formula; symmetry; system; observed; functional; remark; result
K₃BP₂; Immm, No. 71; -; -; r2SCAN+rVV10; -; magnetic moment 0.00 μB per atom
Li₃PO₂F₄; P4̄2₁m, No. 113; -; -; HSE; -; "calculated least direct gap 8.11 eV; density 2.14 g/cm³; energy above competing phases 9 meV/atom"
Rb₂PtAs₂; Cmcm, No. 63; -; -; Boltzmann equation in r2SCAN+rVV10; -; "mean lattice thermal conductivity at 300 K by the Boltzmann equation in r2SCAN 0.61 W/(m K); lattice thermal conductivity in its worst direction at 300 K by the Boltzmann equation in r2SCAN 0.52 W/(m K); ratio of the best direction's lattice thermal conductivity to the worst's at 300 K by the Boltzmann equation in r2SCAN 1.50"
RuCuAl; I4mm, No. 107; at the lattice parameters of NiCuAl; -; GGA-PBEsol; without LO-TO splitting; highest zone-center phonon 363 cm⁻¹
TaSbO₄; P2₁/c, No. 14; -; TaSbO4 (Pnna): volume 13.37 Å³/atom (diffraction); r²SCAN; -; volume 14.4 Å³ per atom
CaPbCu₂Te₃; Pnma, No. 62; -; -; r2SCAN+rVV10; -; "density 6.46 g/cm³; energy above competing phases 104 meV/atom; cohesive energy 3.63 eV/atom"
half-Heusler TiCoSb; F4̄3m, No. 216; under biaxial strain of +2.4% in the (001) plane, other dimensions fixed; -; GGA-PBEsol; -; "mean distance to the nearest neighbour 2.559 Å; shortest distance from Co to its first shell of neighbours 2.559 Å; longest distance from Co to its first shell of neighbours 2.559 Å"
alpha-BiB3O6; C2; -; density 4.9 g/cm³; r²SCAN; -; "density 4.93 g/cm³; cohesive energy 6.09 eV/atom"
alpha′-Ag₃In; -; -; a = 4.144 Å (diffraction); GGA-PBEsol; -; "lattice constant a 4.140 Å; density 10.26 g/cm³; mean distance to the nearest neighbour 2.927 Å; shortest distance from Ag to its first shell of neighbours 2.927 Å; longest distance from Ag to its first shell of neighbours 2.927 Å"
VZrCSi; P4/mmm; -; -; GGA-PBEsol; -; bulk modulus 172 GPa
ordered Hf₀.₅Zr₀.₅SeS₂; Pm, No. 6; -; -; r2SCAN+rVV10; -; "holes' distance to the next band at their edge 0.34 eV; electrons' least distance to the next band, among the states near their edge 0.71 eV; holes' least distance to the next band, among the states near their edge 0.31 eV; mean electron mass within the layers 0.19 mₑ"
SrMgCd₂; Cmcm, No. 63; -; -; GGA-PBE; -; magnetic moment 0.00 μB per atom
Rb₃AgBr₄; Pm3̄m, No. 221; -; -; GGA-PBE; doubtful: the cell and its end members may not have kept one structure; energy of mixing from RbBr and AgBr in the Fm-3m structure 98.32 meV/atom
NaCaN; P4/mmm, No. 123; -; -; r²SCAN; -; "density 2.18 g/cm³; cohesive energy 2.96 eV/atom; states at Fermi level 0.368 per eV per atom"
SiH3Cl; Cmc21; -; -; optB86b-vdW; -; formation energy -0.36 eV per atom
NaZr3N4; Pm-3m; -; -; a learned potential, quasi-harmonic to first order, on a structure that the potential relaxed and DFT didn't; -; "mean linear thermal expansion at 300 K by a learned potential 8.3 10⁻⁶/K; mean linear thermal expansion from 300 to 1000 K by a learned potential 9.5 10⁻⁶/K; mean Grüneisen parameter at 300 K by a learned potential 2.12; thermal pressure coefficient at 300 K by a learned potential 5.77 MPa/K; thermal expansion along a at 300 K by a learned potential 8.3 10⁻⁶/K; thermal expansion along b at 300 K by a learned potential 8.3 10⁻⁶/K"